crystal, symmetry, theory, bulk modulus B [GPa], measured
NiHoSi2, "Cmcm, #63", r2SCAN meta-GGA, 135, -
Al7AuLa2, "P4mm, #99", r2SCAN meta-GGA, 82, -
Ti4Mn6AlGe, R-3m, r2SCAN meta-GGA, 85, -
GaCuTi2, "P4/mmm, #123", r2SCAN meta-GGA, 130, -
SrPdAgSb2, P4/nmm, r2SCAN meta-GGA, 70, -
NdFe4Al8, I4/mmm, r2SCAN meta-GGA, 109, -
ZrTi3Ge2, Fmm2, r2SCAN meta-GGA, 132, -
IrRh3Y2Ge4, "P-4m2, #115", r2SCAN meta-GGA, 150, -
PdNi8, I4/mmm, PET-OMat-S (machine-learned potential), 197, -
AlRuSc2, "P4/mmm, #123", r2SCAN meta-GGA, 109, -
Bi2Sn3Pt4Hf3Sc2CaTe, "P-4m2, #115", r2SCAN meta-GGA, 91, -
CdZnO2, R3m, r2SCAN meta-GGA, 121, -
GaNi7As2, "I4/mmm, #139", DFT (PBEsol), 187, -
Fe4Co3, R-3m, r2SCAN meta-GGA, 198, -
BaCu2O4, I41/a, r2SCAN+U, 113, -
ScMg2CaSrLiN4, "P2_1/m, #11", r2SCAN meta-GGA, 96, -
Ga3AuPt4Ba2, "P-4m2, #115", r2SCAN meta-GGA, 99, -
GaCo3C, "Pm-3m, #221", DFT (PBEsol), 256, -
Cu2Bi5Cs3S10, "Pnnm, #58", r2SCAN+rVV10, 35, -
YNa3Br6, "P2_1/c, #14", r2SCAN+rVV10, 21, -
Tm-124 (Cu4TmBa2O8), -, r2SCAN meta-GGA, 119, -
cubic TaKO3, -, optB88-vdW, 197, "bulk modulus 235 GPa (cubic perovskite, adiabatic)"
cubanite (Fe2CuS3), -, rVV10, 67, "bulk modulus 55.3 GPa (orthorhombic cubanite, single crystal, 300 K, single-crystal X-ray compression)"
ordered W0.5Mo0.5Pt, "Cmmm, #65", DFT (PBEsol), 314, -